crystal  space group  system  method  remark  result  experiment
YbGa₂  P6₃/mmc, #194  -  r2SCAN  -  average net Bader charge per Yb atom 1.29 e; average net Bader charge per Ga atom -0.65 e  -
Hf4GeSi  I422  -  PET-OMat-S (machine-learned potential)  -  lowest optical phonon frequency at Γ (imaginary shown as negative) 96.33 cm⁻¹  -
C9H10N4O3  P-1  -  r²SCAN+rVV10  -  formation enthalpy -0.24 eV/atom  -
distorted infinite-layer CaFeO₂  -  -  r²SCAN+U  -  magnetization M 0.00 μB per atom  -
Ce₄U₂O₁₁  C2, #5  -  HSE06  -  maximum absolute site-projected moment within U spheres 1.64 Bohr magnetons; maximum absolute site-projected moment within Ce spheres 0.64 Bohr magnetons  -
CrNbO₄ (chromium niobate)  C2/m, #12  (110)-oriented surface, O termination above O and Cr, from the bulk band edges  r²SCAN+U  -  CBM depth below vacuum 3.82 eV  -
FeIr₃  I4/mmm, #139  double counting: fixed, kelvin: 600  r²SCAN+DMFT at 600 K with a fixed double counting  -  relative DMFT spectral weight of the magnetic ions at the poorer gap edge (taken as 0 for no gap or a gap set by a wide band) 0.00 %  -
Si₂CN₄  Aea2, #41  -  optB88-vdW  -  calculated electronic band gap 4.46 eV  -
Th₂Se₅  Pbcn, #60  -  HSE06+D3  -  calculated electronic band gap 1.35 eV  -
CuBe₂InS₄  I4̄2m, #121  (102)-oriented surface  r2SCAN  -  specific surface energy 0.56 J m-2  -
Sm₄Mg₃Co₂  P2/m, #10  -  r2SCAN  metallic, and in good metals electrons carry most of the heat  ratio of bulk to shear moduli (K/G) 1.99; v_l 3.54 km s⁻¹; speed of sound (transverse waves) 1.94 km s⁻¹; Debye-averaged speed of sound 2.16 km s⁻¹; characteristic Debye temperature Θ 220 K; κ_L,min 0.48 W m⁻¹ K⁻¹  -
amorphous Fe59Co21Hf20  -  -  r2SCAN  a learned potential made the glass  harmonic phonon specific heat at 500 K 0.298 kJ/(kg K); harmonic phonon specific heat at 600 K 0.301 kJ/(kg K)  -
amorphous Ta2O5  -  Si on O's site  HSE06  this method failed its lab check; a learned potential made the glass  standard deviation of the (+2/+1) charge transition level above the VBM across sites 0.12 eV; standard deviation of the (+1/0) charge transition level above the VBM across sites 0.34 eV; standard deviation of the (0/-1) charge transition level above the VBM across sites 0.20 eV; standard deviation of the (-1/-2) charge transition level above the VBM across sites 0.24 eV; standard deviation of the (+2/0) charge transition level above the VBM across sites 0.18 eV; standard deviation of the (0/-2) charge transition level above the VBM across sites 0.13 eV  -
La₂MgSiO₆  R3̄, #148  600 K  r2SCAN  -  lattice contribution to the thermal conductivity along a within one grain of size 100 nm 2.8 W m⁻¹ K⁻¹; b-axis lattice thermal conductivity of a single 100 nm grain 2.8 W m⁻¹ K⁻¹; c-axis κ_ph within one 100 nm crystallite 3.1 W m⁻¹ K⁻¹  -
Ni₁₅PtAl₄  P4/mmm, #123  -  r2SCAN  -  m(Pt) 0.37 Bohr magnetons  -
Sr₅Zn₄Ga  P4/mmm, #123  -  r2SCAN  -  Fermi-level DOS projected onto Sr 4d orbitals (per eV per Sr atom) 0.68; Fermi-level DOS projected onto Zn 3d orbitals (per eV per Zn atom) 0.004; Fermi-level DOS projected onto Ga 4s orbitals (per eV per Ga atom) 0.039; Fermi-level DOS projected onto Ga 4p orbitals (per eV per Ga atom) 0.72  -
Mg3BiN  Pm-3m  O on Bi's site  r²SCAN with HSE06 band edges  -  ZPL energy for hole capture by the 0 charge state 1.04 eV; reorganization energy for hole capture by the q = 0 defect 0.40 eV; average vibrational quantum for hole capture by a center of charge 0 39 meV; lower bound on the HR factor for hole capture at charge 0 10.3; classical NMP hole-capture barrier (initial charge state 0) 0.25 eV; PL band maximum ħω_max for radiative capture of a VBM hole in charge state 0 0.64 eV  -
melt-quenched amorphous In₂O₃–ZnO (68.1 mol% In₂O₃, 31.9 mol% ZnO)  -  -  r²SCAN+rVV10  a learned potential made the glass  dens. 6.741 g/cm³; E-modulus 110.844 GPa; mean cationic coordination number ⟨CN⟩ 5.389; average bond length d_avg 2.139 Å; formation energy relative to the pure elements -1.743 eV/atom  -
hexagonal Co(0001)/cubic AlP(111)B interface, lattice match 2  -  -  r²SCAN+rVV10  -  shortest film–substrate distance 2.19 Å; dipole potential step across the interface -0.906 eV  -
vasilite (Pd₁₆S₇)  -  -  r2SCAN  without LO-TO splitting  highest-frequency Γ mode without LO–TO splitting 387 cm⁻¹  -
rock-salt CaTe  Fm-3m  -  HSE06  -  formation enthalpy -1.84 eV/atom  formation enthalpy = -263.6 kJ/mol (B1, 298.15 K)
CaHg₂O₃  Cmcm, #63  -  r2SCAN  -  V/N 16.6 A^3/atom  -
CaNi₂As₂  I4/mmm, #139  -  r2SCAN  -  relative increase in electrical resistivity with temperature at 300 K 0.35 % per K; volume resistivity at 77 K 5.0 uOhm cm; electrical resistivity ρ at 300 K of a 8 nm wire oriented along the most favourable of the three axes 26 uOhm cm; 300 K current-weighted mean free path of conduction electrons 5.3 nm; Drude scattering time τ at 300 K 8.2 fs; κ_el at 300 K from the Wiedemann–Franz relation 29 W m⁻¹ K⁻¹  -
K2Ca2USe6  C2/m  -  r²SCAN+rVV10  -  V/N 31.0 A^3/atom  -
SrGaAsO  P6₃mc, #186  -  r2SCAN  -  maximum thickness-shear electromechanical coupling coefficient k² 4.6 %; maximum e_31,f 0.41 C m⁻²; maximum energy harvesting figure of merit 1.5 GPa  -
Zn₂PN₃  Cmc2₁, #36  -  DD-RSH-CAM with spin-orbit coupling  -  calculated electronic band gap 4.80 eV  band gap = 3.7 eV (powder, diffuse reflectance)
K₄Ac₃PuO₈  R3̄m, #166  -  r²SCAN shifted to the HSE06 gap  -  calculated absorption onset relative to the band gap 0.20 eV; direct absorption edge (α = 10 μm⁻¹) 5.88 eV; direct contribution to the absorption coefficient at 589 nm 0.00 per μm; ideal solar cell efficiency for a 0.5 μm thick absorber with direct absorption only 8.9 %  -
C₇H₂BrF₄NO  P1̄, #2  -  r²SCAN+rVV10  -  bulk modulus B 16 GPa  -
Rb₄GeBr₆  R3̄c, #167  -  r²SCAN+rVV10  -  in-plane electron effective mass m*_ab 4.2 mₑ; effective electron mass in the c direction 4.4 mₑ  -
CaMnCuC  P4/nmm, #129  -  r2SCAN  -  Fermi-level DOS projected onto Ca 3d orbitals (per eV per Ca atom) 0.28; Fermi-level DOS projected onto Mn 3d orbitals (per eV per Mn atom) 0.57; Fermi-level DOS projected onto Cu 3d orbitals (per eV per Cu atom) 0.045; Fermi-level DOS projected onto C 2p orbitals (per eV per C atom) 0.16  -
CuMgO2  I41/amd  at 300 K  r2SCAN  -  median mean free path of heat-carrying phonons 130 nm; median group velocity of heat-carrying phonons 4.0 km s⁻¹; median relaxation time τ of the heat carriers 25 ps  -
GeSbS  Pnna  -  HSE06  -  calculated electronic band gap 2.04 eV  -